First-principles data

germanium (Ge)
functional: r²SCAN
static dielectric constant κ: 17.5
lab value: static permittivity = 16 (roughly, at room temperature)

wurtsalt ZnZrN2 (space group P3m1, #156)
functional: r2SCANh
static dielectric constant κ: 34.5

ZnInAlSe4 (space group I-4, #82)
functional: r2SCAN and r2SCAN+rVV10
static dielectric constant κ: 9.4

MgCdZnS3 (space group R3m), +1% uniaxial strain along [11-20]
functional: PBEsol
static dielectric constant κ: 8.6